{"formula": "La1 P1 S4", "sg": "I41/acd", "case": "substitutional Y impurity at the La site, 8a (0, 0.25, 0.38), allowed μ_i giving the lowest defect ΔH_f", "xc": "r²SCAN+rVV10 with HSE06 band edges", "E_f(q = 0, E_F = E_VBM) [eV]": 0.04}
{"formula": "F7 O4 Rb1 Re2", "sg": "P2/c", "xc": "r²SCAN+rVV10", "energy above hull (E_hull) [meV per atom]": 0.0, "cohesive energy per atom [eV per atom]": 4.83, "density [g/cm³]": 5.43, "E_form (SOC) [eV per atom]": -2.355}
{"formula": "B2 Mn2 Rh5 Zn1", "sg": "P4/mbm", "xc": "DFT-r2SCAN", "atomic volume [Å3/atom]": 12}
{"formula": "vertical PbI2/In2Se3-oct heterostructure of monolayers", "xc": "HSE06 with r²SCAN's spin-orbit shift", "theoretical bandgap of the bottom layer [eV]": 1.50, "theoretical bandgap of the top layer [eV]": 2.54}
{"formula": "In1 Te1", "sg": "C2/m", "xc": "r²SCAN+rVV10", "a-axis hole effective mass [m_0]": 0.23, "hole eff. mass (b direction) [m_0]": 1.0, "m_h* (⊥ ab plane) [m_0]": 1.8, "measured": "In1 Te1 (I4/mcm): hole mass = 0.2 m_e (in the basal plane, ARPES)"}
{"formula": "Ag2 Br5 Na3", "sg": "I4/mmm", "xc": "r²SCAN+rVV10", "formation energy per atom [eV per atom]": -1.2}
{"formula": "tetragonal CaTiO3", "sg": "I4/mcm", "xc": "HSE06+BSE", "binding energy E_b of the lowest-energy direct exciton [eV]": 0.473, "index of refraction n at a wavelength of 589 nm accounting for electron-hole attraction": 2.451, "measured": "CaTiO3 (perovskite, Pnma): refractive index = 2.34 (mean index)"}
{"formula": "Br1 I1 Pd1 Te1", "sg": "P-1", "xc": "r²SCAN+rVV10", "valence band DOS mass [m_0]": 1.8, "valence-band effective DOS at 300 K [cm^-3]": 6.2e+19, "E(VB) − E(VB−1) [eV]": 0.14}
{"formula": "BiInTa2O8", "sg": "P-1", "xc": "DFT-r2SCAN", "atomic volume [Å3/atom]": 13}
{"formula": "Ba2Ag2SbP", "sg": "P-6m2", "case": "at 300 K", "xc": "r²SCAN+rVV10", "remark": "These force constants put the top of the spectrum at 240 cm⁻¹, where frozen waves give 228, so the fit is doubtful", "phonon thermal conductivity in the a direction inside one 100 nm grain [W/m-K]": 1.6, "intragranular κ_lat along the b axis (grain size 100 nm) [W/m-K]": 1.6, "lattice thermal conductivity along the c axis within a single 100 nm grain [W/m-K]": 1.2}
{"formula": "Ge2 Sc1 Zn2", "sg": "Cmcm", "xc": "DFT-r2SCAN", "electric field gradient V_zz at Sc [×10²¹ V/m²]": 0.49, "electric field gradient asymmetry η at the scandium nucleus": 0.07, "size of the Sc NMR quadrupolar coupling C_Q [MHz]": 2.61, "max. NQR freq. (Sc) [MHz]": 0.558}
{"formula": "pyrochlore Tb2Ru2O7", "xc": "r²SCAN+U", "elastic shear modulus [GPa]": 100, "Young's modulus E [GPa]": 260}
{"formula": "H1 I1 Se1 Sr1", "sg": "P63mc", "xc": "r²SCAN+rVV10", "shortest H–Se distance [angstrom]": 1.46, "shortest Sr–Se distance [angstrom]": 3.05, "shortest H–I distance [angstrom]": 3.22}
{"formula": "Ta1 W1", "sg": "P-1", "case": "substitutional Mo impurity at the Ta site (site 3 of 4), 1 out of 16", "xc": "MACE-MPA-0 (machine-learned potential)", "ΔE_sub [eV]": -0.4}
{"formula": "C4 Nb1 Zr4", "sg": "I4/m", "xc": "DFT-r2SCAN", "ε″ (interband, 0.5 eV)": 46, "ε″ (interband, 0.75 eV)": 26, "ε″ (interband, 1 eV)": 23, "ε″ (interband, 1.25 eV)": 19, "ε″ (interband, 1.5 eV)": 14, "ε″ (interband, 2 eV)": 16}
{"formula": "KAuF6", "sg": "R-3m", "xc": "DFT-r2SCAN", "ratio of bulk to shear moduli (K/G)": 2.23, "longitudinal acoustic velocity [km/s]": 2.69, "transverse sound velocity [km/s]": 1.42, "Debye-averaged speed of sound [km/s]": 1.59, "Debye temperature (Θ_D) [K]": 192, "κ_min [W/m-K]": 0.50}
{"formula": "O4 Os1", "sg": "I-42m", "xc": "r²SCAN+rVV10", "hole effective mass m_h* in the (001) plane [m_0]": 5.3, "hole effective mass along c [m_0]": 16}
{"formula": "Cr1 Li2 Se4 V1", "sg": "P2/m", "xc": "DFT-HSE06", "theoretical smallest direct gap [eV]": 0.92}
{"formula": "Mg2 Nb2 O7", "sg": "C2/m", "xc": "DFT-r2SCAN", "electric field gradient V_zz at Mg [×10²¹ V/m²]": 1.58, "electric field gradient asymmetry η at the magnesium nucleus": 0.44, "size of the Mg NMR quadrupolar coupling C_Q [MHz]": 7.59, "max. NQR freq. (Mg) [MHz]": 2.20, "electric field gradient V_zz at Nb [×10²¹ V/m²]": 3.49, "electric field gradient asymmetry η at the niobium nucleus": 0.98}
{"formula": "Ga1 In4 P4 Sb1", "sg": "Imm2", "xc": "DFT-PBEsol", "formation energy per atom [eV per atom]": -0.2}
{"formula": "Ba1 Ca1 Ga4 O8", "sg": "P-31m", "xc": "DFT-r2SCAN", "high-frequency dielectric constant ε_∞": 3.36, "refr. index": 1.83, "birefringence magnitude": 0.060, "normal-incidence reflectance below the band gap": 0.086, "electronic polarizability [Å³ per formula unit]": 20.1, "highest polar longitudinal optical phonon frequency [cm⁻¹]": 884}
{"formula": "Ir1 Mg1 Nb1 Ru1", "sg": "F-43m", "xc": "DFT-HSE06", "theoretical band gap E_g [eV]": 0.0}
{"formula": "As10 Os4 P2 Th1", "sg": "C2/m", "xc": "DFT-PBEsol", "density [g/cm³]": 9.95, "energy relative to the most stable decomposition products [meV per atom]": 16}
{"formula": "F6 Li2 Nb1", "sg": "P-31m", "xc": "DFT-r2SCAN", "electron DOS mass m_de [m_0]": 16, "effective DOS N_c (T = 300 K) [cm^-3]": 1.6e+21, "separation between the lowest conduction band and the next one of the same spin [eV]": 0.00, "valence band DOS mass [m_0]": 20, "valence-band effective DOS at 300 K [cm^-3]": 2.3e+21, "E(VB) − E(VB−1) in the spin channel of the valence-band maximum [eV]": 0.00}
{"formula": "C4 Mo1 Ti2 V4 W1", "sg": "Cm", "xc": "DFT-r2SCAN", "atomic volume [Å3/atom]": 12}
{"formula": "AlB2N3", "sg": "Cmc21", "case": "+3% biaxial strain in the (001) plane", "xc": "DFT-r2SCAN", "min. optical phonon freq. at Γ (imag. as negative) [cm⁻¹]": 218.3, "mean κ_lat (T = 300 K) [W/m-K]": 61.23, "isotopically pure lattice thermal conductivity κ_pure at 300 K, averaged over x, y and z [W/m-K]": 63.09}
{"formula": "Ca1 Pt3", "sg": "Pm-3m", "xc": "DFT-r2SCAN", "net magnetic moment μ [Bohr magnetons per atom]": 0.0}
{"formula": "Cu1 Ir1 Zr1", "sg": "Cmcm", "case": "20 GPa", "xc": "DFT-HSE06", "min. optical phonon freq. at Γ (imag. as negative) [cm⁻¹]": 93.18}
{"formula": "NaFeGe", "sg": "Pmmn", "xc": "DFT-r2SCAN", "elastic shear modulus [GPa]": 21, "Young's modulus E [GPa]": 52}
{"formula": "(010) Bi4 S3 Se3 surface", "sg": "Pmc21", "xc": "r²SCAN+D4", "surface energy γ [J m-2]": 0.4}
{"formula": "As1 Au1 Cs1 Rb1", "sg": "Ama2", "xc": "r²SCAN + SOC", "SOC-induced valence-band spin splitting [meV]": 12, "spin-splitting parameter α of the valence band [eV Å]": 0.12, "conduction-electron spin splitting [meV]": 0.00, "coefficient α of the linear-in-k spin splitting in the conduction band [eV Å]": 0.18}
{"formula": "Zn0.25Mg0.75Se0.375Te0.625/MgS0.375Se0.3125Te0.3125 interface grown on ZnTe(001)", "xc": "HSE06 + SOC", "band offset CBM(second layer) − CBM(first layer) [eV]": -0.056, "band offset VBM(first layer) − VBM(second layer) [eV]": 0.452, "theoretical bandgap of the first layer [eV]": 2.561, "theoretical bandgap of the second layer [eV]": 2.957}